[DFT (r2SCAN)] GaAl2P3 (#146): lowest optical phonon at the zone centre (negative if imaginary) = 99.47 cm⁻¹, mean electronic relative permittivity = 7.992, long-wavelength refractive index (mean over directions) = 2.827, birefringence (extraordinary less ordinary index) = 0.053
[DFT (r2SCAN)] Pd2ZrSrSb2 (#164): interband ε2 (3 eV) = 14, interband ε2 (5 eV) = 9.6
[DFT (r2SCAN)] Be2Si2As3P (C2): largest shear thickness coupling k2 = 0.4 %, largest clamped film e31f = 0.20 C/m², largest harvesting figure = 0.4 GPa
[DFT (r2SCAN)] WTiSi (#129): computed band gap = 0.00 eV
[r²SCAN+rVV10] Sn2LaSe4 (#63): mean interband ε2 from 800 to 2500 nm = 3.9
[PET-MAD-S 1.6 (machine-learned potential)] In2S3 (C2/m): volume = 23.2 Å³ per atom [experiment: In2S3 (R-3c): volume 21.83 Å³/atom (diffraction)]
[PET-OMAD-S (machine-learned potential)] TiSiC2 (P3m1), at 6 GPa: mean lattice thermal conductivity at 300 K = 68.74 W/(m K), lattice thermal conductivity across the c axis at 300 K = 82.98 W/(m K), lattice thermal conductivity along the c axis at 300 K = 40.26 W/(m K), mean lattice thermal conductivity at 300 K with a single isotope of each element = 72.89 W/(m K)
[DFT (r2SCAN)] Ca2Pt3AuGa4 (P-4m2): states at the Fermi level per eV per atom of its element (Ca 3d) = 0.42, states at the Fermi level per eV per atom of its element (Pt 5d) = 0.30, states at the Fermi level per eV per atom of its element (Au 5d) = 0.12, states at the Fermi level per eV per atom of its element (Ga 4s) = 0.077, states at the Fermi level per eV per atom of its element (Ga 4p) = 0.51
[DFT (r2SCAN)] Ag3SrBa2 (#123): colour CIELAB (L*) = 68, colour CIELAB (a*) = -3, colour CIELAB (b*) = -13, colour CIELAB (C*) = 14
[DFT (r2SCAN)] Ga9Ni4Sc11 (#65): mean Bader basin volume (Sc) = 11.7 Å³, mean Bader basin volume (Ni) = 18.6 Å³, mean Bader basin volume (Ga) = 23.8 Å³
[DFT (r2SCAN)] WMgCa2N4 (#31) (remark: signs depend on the cell's orientation): ions' part of the Pockels coefficient (r33) = 0.67 pm/V, ions' part of the Pockels coefficient (r13) = -0.40 pm/V, ions' part of the Pockels coefficient (r23) = -0.37 pm/V, ions' part of the Pockels coefficient (r51) = -0.15 pm/V, ions' part of the Pockels coefficient (r42) = 0.03 pm/V
[GW (G0W0 from r²SCAN)] B4P3As (#156): computed smallest direct gap = 3.482 eV
[r²SCAN with HSE06 band edges] Bi2Ba2O5 (#14), Pb on the Bi site (Pb_Bi), in the growth regime where the defect forms most readily: formation energy with Fermi level at valence band top (charge -1) = 1.61 eV
[hybrid DFT (HSE06)] Ca2NF (#227), C on the N site (C_N): transition level above valence band (+1/0) = 1.06 eV, transition level below conduction band (+1/0) = 1.93 eV, transition level above valence band (0/-1) = 2.06 eV, transition level below conduction band (0/-1) = 0.94 eV
[DFT (r2SCAN)] TiIr/ZnO(000-1) metal-semiconductor junction: interface energy = -3.70 J/m²
[DFT (r2SCAN)] GaInZnTeSe3 (#1): refractive indices for light polarised (at θ = 58° from z and φ = 32° from x) = 2.673, refractive indices for light polarised (at θ = 80° from z and φ = 128° from x) = 2.692, refractive indices for light polarised (at θ = 34° from z and φ = −126° from x) = 2.720